At the r2SCAN level, Ir-193 Mossbauer data on LaIrZn2 (Cmcm, orthorhombic) shows an isomer shift against Ir metal (Ir) of 1.29 mm/s. According to r2SCAN, CaAu3Al3 (P21/m) has a resistivity times mean free path along worst axis of 22.7 ×10⁻¹⁶ Ω m². At the rVV10 level, BiAsS3 (R3m, rhombohedral) shows a formation energy of -0.3 eV per atom. At the r2SCAN level, SrPt2Al (R-3m, rhombohedral) shows a permittivity at 633 nm (ε1) of -7.1 and a permittivity at 633 nm (ε2) of 12. According to HSE06, Ag3PS4 (Pmn21, orthorhombic) ((001) in-plane biaxial strain of +1.5%, no out-of-plane cell relaxation) has a computed smallest direct gap of 2.158 eV, an energy relative to the unstrained cell of 3.132 meV/atom and a mean in-plane stress, positive in tension of 1.468 GPa. In experiments on unstrained Ag3PS4 (Pmn21), the band gap is 2.43 eV (powder, diffuse reflectance). At the r²SCAN+rVV10 level, C6H4N3Cl (P-1) shows an elastic constant (C45) of -1.5 GPa, an elastic constant (C46) of -0.8 GPa and an elastic constant (C56) of 2.3 GPa. At the r2SCAN level, Li2(B2H7)(BH4) (P1, triclinic) shows a shear modulus of 8 GPa and a Young's modulus of 20 GPa. According to r2SCAN, Zn3AlCrN4 (P1) has a density of 5.24 g/cm³, an energy above competing phases of 75 meV/atom, a cohesive energy of 3.92 eV/atom and a states at Fermi level of 0.06 per eV per atom. According to r²SCAN+rVV10, Ta(110)/ilmenite-type CaSnO3(10-14) has a shortest distance across of 1.99 Å and an interface dipole of 1.08 eV. According to PBEsol, Cs3KLi2P2 (Pm, monoclinic) (remark: doubtful) has a static dielectric constant of 16. According to r2SCAN, Na3Ca3OsO8 (R-3m, rhombohedral) has an other spins edge below the valence band top of 0.73 eV and an other spins edge above the conduction band bottom of 0.33 eV. According to LDA, CaPt2Au4 (I4/mmm, tetragonal) (under uniaxial strain of -2.4% in the [110] direction) has a density of states within about 0.2 eV of the Fermi level of 0.394 states/eV per atom.